DFT results

As measured, BiSBr (Pnma) has a volume of 26.00 Å³/atom (diffraction). Within r2SCANh, demicheleite-(Br) (bismuth sulfide bromide) [Pnma] is found to have a volume of 28.8 Å³/atom.